First-principles data

According to r2SCAN+rVV10, Li3YI6 [C2] has an electron effective mass m* of 1.20 mₑ. At the r2SCAN meta-GGA level, Ba5GaAl5 [P-6m2] (remark: metallic, and in good metals electrons carry most of the heat) shows a K/μ of 1.66, a longitudinal speed of sound of 3.51 km s⁻¹, a transverse sound velocity of 2.03 km s⁻¹, a Debye-averaged speed of sound of 2.25 km s⁻¹, a Debye characteristic temperature of 210 K and a minimum lattice thermal conductivity of 0.41 W m-1 K-1. According to r2SCAN meta-GGA, monoclinic Na3Np2TiS6 [C2/m, monoclinic] has a nearest-neighbour Ti–S distance of 2.58 Å, a nearest-neighbour Np–S distance of 2.77 Å and a nearest-neighbour Na–S distance of 2.85 Å. At the r2SCAN meta-GGA level, cubic RhAuBe2 [Fm-3m, cubic] shows a bulk modulus B of 199 GPa. At the HSE06 hybrid DFT level, tetragonal Sc3Cu2Zn [P4/mmm, tetragonal] shows a density of states within about 0.2 eV of the Fermi energy of 0.481 states/eV per atom, a polycrystalline shear modulus in the Voigt-Reuss-Hill approximation of 42.47 GPa, a Hill-averaged Young's modulus of 109.2 GPa, an elastic constant C11 of 119.7 GPa, an elastic constant C12 of 67.96 GPa and an elastic constant C13 of 67.34 GPa. According to r2SCAN meta-GGA, rhombohedral cadmium carbodiimide [R-3m, rhombohedral] has an energy above hull (E_hull) of 0.0 meV atom⁻¹, an E_coh per atom of 4.59 eV per atom and a calculated density of 4.79 g/cm3. According to BLYP, tetragonal Y4Ir3Au [P4/mmm, tetragonal] (+3% uniaxial strain along [100], other dimensions held) (remark: doubtful) has a density of states within about 0.2 eV of the Fermi energy of 0.494 states/eV per atom. According to r2SCAN meta-GGA, orthorhombic WV3C4 [Pmm2, orthorhombic] (on the lattice of WMo3C4) has an avg. NN distance rNN of 2.179 Å and an avg. NN distance at the V site (6 neighbors) of 2.193 Å. At the r2SCAN meta-GGA level, monoclinic Ba2Pd6AgSb [C2/m, monoclinic] shows a Ba 5d partial density of states at the Fermi level per eV per Ba atom of 0.19, a Pd 4d partial density of states at the Fermi level per eV per Pd atom of 0.23, an Ag 4d partial density of states at the Fermi level per eV per Ag atom of 0.053, a Sb 5s partial density of states at the Fermi level per eV per Sb atom of 0.040 and a Sb 5p partial density of states at the Fermi level per eV per Sb atom of 0.68. According to r2SCAN meta-GGA, rhombohedral Sc3GaO6 [R-3, rhombohedral] has a position of the strongest infrared absorption band of 386 cm-1, a highest infrared intensity among the vibrational modes of 2172 km/mol, a sum of IR intensities of 9612 km/mol and a highest LO frequency of the IR-active modes of 726 cm-1. According to HSE06 hybrid DFT, Ga(Hf) in ordered Hf0.5Zr0.5O2 [Pc, monoclinic] (an ordered alloy) (remark: the host may rearrange around Ga_Hf(+1)) has a (1+/0) donor level above the valence band of 0.55 eV and a (1+/0) donor level below the conduction band of 5.04 eV. According to r2SCAN meta-GGA, monoclinic Mg8Pd2Sn [C2/m, monoclinic] has a Drude plasma energy ħΩ_p of 4.58 eV, a root mean square (RMS) electron velocity on the Fermi surface of 7.47 ×10⁵ m/s, a figure of merit ρ0λ of 18.8 ×10⁻¹⁶ Ω m², a minimum plasma frequency of 4.08 eV, a maximum plasma frequency of 5.14 eV and a resistivity × MFP along the best axis of 15.8 ×10⁻¹⁶ Ω m². At the r2SCAN meta-GGA level, trigonal PbFe2Cl6 [P-31m, trigonal] shows a calculated density of 4.006 g/cm3, an avg. NN distance rNN of 2.513 Å, a unit-cell edge length a of 6.384 Å, a c of 6.242 Å and an avg. NN distance at the Fe site (6 neighbors) of 2.464 Å. According to r2SCAN+rVV10 with HSE06 band edges, N(B) in hexagonal boron nitride [P6_3/mmc, hexagonal] (in the growth that favours it most) (remark: further charges may be stable; The perfect crystal gains by a distortion that a defect or a carrier set off in another calculation, so it is probably unstable at 0 K, and these numbers are for the undistorted form) has a formation energy (charge +2, Fermi level at VBM) of 4.76 eV, a formation energy (charge +1, Fermi level at VBM) of 4.56 eV and a formation energy (charge 0, Fermi level at VBM) of 5.95 eV. When Cr3Ir (Pm-3n) is measured, the volume is 12.85 Å³/atom (diffraction). According to r2SCAN meta-GGA, A15 Cr3Ir has an atomic volume of 12.2 A^3/atom. At the r2SCAN+rVV10 level, monoclinic ZrSe2S [P2_1/m, monoclinic] shows an electron effective mass m* of 0.44 mₑ. Measurements on C (Fd-3m) find a C44 of 577.4 GPa (cubic, 298 K). According to OFR2, cubic carbon [Fd-3m, cubic] has an elastic constant C33 of 1046 GPa, an elastic constant C44 of 556 GPa and an elastic constant C66 of 556 GPa. Experiment gives CaF2 (Fm-3m) a volume of 13.58 Å³/atom (diffraction). At the r2SCAN meta-GGA level, CaF2 [P42/mnm] shows an atomic volume of 15.8 A^3/atom. According to HSE06 hybrid DFT, triclinic ordered LiBe2In2.5Al2.5Si4N12 [P1, triclinic] has a magnetic moment per atom of 0.00 μB/atom. According to r2SCAN meta-GGA, hexagonal TiPdAl [P6_3/mmc, hexagonal] (+1% biaxial strain in the (0001) plane) has a strain perpendicular to the (0001) plane of -1.059 %. According to GGA-PBEsol, orthorhombic Cs2PdBi2 [Cmcm, orthorhombic] has an atomic volume of 39.6 A^3/atom. At the r2SCAN meta-GGA level, tetragonal SrLa2Pd2 [P4/mbm, tetragonal] shows a Drude plasma energy ħΩ_p of 2.80 eV, a root mean square (RMS) electron velocity on the Fermi surface of 3.33 ×10⁵ m/s, a figure of merit ρ0λ of 22.5 ×10⁻¹⁶ Ω m², a minimum plasma frequency of 2.68 eV, a maximum plasma frequency of 2.86 eV and a resistivity × MFP along the best axis of 21.6 ×10⁻¹⁶ Ω m². According to r2SCAN meta-GGA, orthorhombic Y3Ga4 [Cmcm, orthorhombic] has an atomic volume of 22.2 A^3/atom. According to r2SCAN+rVV10, monoclinic Cs2SiSe4 [C2/m, monoclinic] has a bandgap pressure coefficient αP of -73.4 meV/GPa, a theoretical dE_g/d ln V of 1.21 eV, a theoretical V(∂Eg^dir/∂V) of 1.35 eV and a bulk modulus B of 16.5 GPa. At the r2SCAN meta-GGA level, tetragonal Sc2PdZn [P4/mmm, tetragonal] shows a Sc-site Vzz of -0.10 ×10²¹ V/m², an EFG asymmetry parameter η at the Sc site of 0.00, a Sc quadrupolar coupling magnitude of 0.554 MHz, a Sc NQR frequency ν_NQR (highest line) of 0.119 MHz, a Pd-site Vzz of -3.23 ×10²¹ V/m² and an EFG asymmetry parameter η at the Pd site of 0.00. According to HSE06 hybrid DFT, orthorhombic Be2AmSi2O7 [Pmn2_1, orthorhombic] has a theoretical band gap Eg of 2.72 eV. According to r2SCAN+rVV10, orthorhombic GaRhSe3 [Pnma, orthorhombic] has an energy above hull (E_hull) of 9 meV atom⁻¹, an E_coh per atom of 3.99 eV per atom and a calculated density of 5.78 g/cm3. In experiments on GeSe (Pnma), the density is 5.6 g/cm³. At the r2SCAN+rVV10 level, GeSe [I4/mmm] shows a calculated density of 5.757 g/cm3, an avg. NN distance rNN of 2.796 Å, a unit-cell edge length a of 3.955 Å, a c of 5.592 Å and an avg. NN distance at the Se site (6 neighbors) of 2.796 Å. According to DD-RSH-CAM, V(N) in orthorhombic Mg2InSbN4 [Pmn2_1, orthorhombic] (site 4b at 0.24 0.83 0.12) has a (3+/2+) triple donor level above the valence band of 0.16 eV, a (3+/2+) triple donor level below the conduction band of 2.53 eV, a (2+/1+) double donor level above the valence band of 0.57 eV, a (2+/1+) double donor level below the conduction band of 2.12 eV, a (1+/0) donor level above the valence band of 2.67 eV and a (1+/0) donor level below the conduction band of 0.03 eV. According to r2SCAN, from the optical spectrum, Nb3W2Mo4 [P-3m1] has a free-carrier plasma energy of 6.83 eV. At the r2SCAN meta-GGA level, orthorhombic Rh14IrPt [Amm2, orthorhombic] shows a DOS(EF) (with SOC) of 1.37 per eV per atom and an E_coh (SOC) of 5.30 eV per atom. At the r2SCAN meta-GGA level, tetragonal Ba3Sn2 [P4_32_12, tetragonal] shows a bulk modulus B of 28 GPa.